| crystal | space group | case | method | theoretical band-gap energy [eV] | measured |
|---|---|---|---|---|---|
| cubic aluminium arsenide | - | - | HSEsol | 1.99 | band gap = 2.1 eV (zinc blende, photoresponse of surface barrier contact) |
| TiSn2O4 | P42/mbc, no. 135 | - | DFT-HSE06 | 1.95 | band gap = 1.5 eV (powder, surface photovoltage spectroscopy) |
| BaAuSn | P-6m2, no. 187 | (11-20) slab, film thickness 7.3 Å | DFT-HSE06 | 0.00 | - |
| Sc4PCl6 | Pbam, no. 55 | - | DFT-HSE06 | 0.00 | - |
| C20H17ClN2O4 | P1, no. 1 | at 3 gigapascals | optB88-vdW | 2.94 | - |
| orthorhombic dibarium silicate | Pnma, no. 62 | - | DD-r²SCANH with spin-orbit coupling | 7.98 | - |
| KLiCuBr4 | P-1, no. 2 | - | DFT-HSE06 | 2.06 | - |
| SnBi4S7 | Cm, no. 8 | - | r²SCANh | 0.93 | - |
| InGaS2 | C2/c, no. 15 | - | DFT-r2SCAN | 0.90 | - |
| K2TiF6 (potassium hexafluorotitanate(IV)) | P-3m1, no. 164 | - | DFT-r2SCAN | 5.47 | - |
| Mn2CrSbO6 | R3, no. 146 | - | DFT-HSE06 | 3.12 | - |
| In2Ga3As4Sb | R3m, no. 160 | same cell size and shape as In2Ga3P4Sb | DFT-PBEsol | 0.00 | - |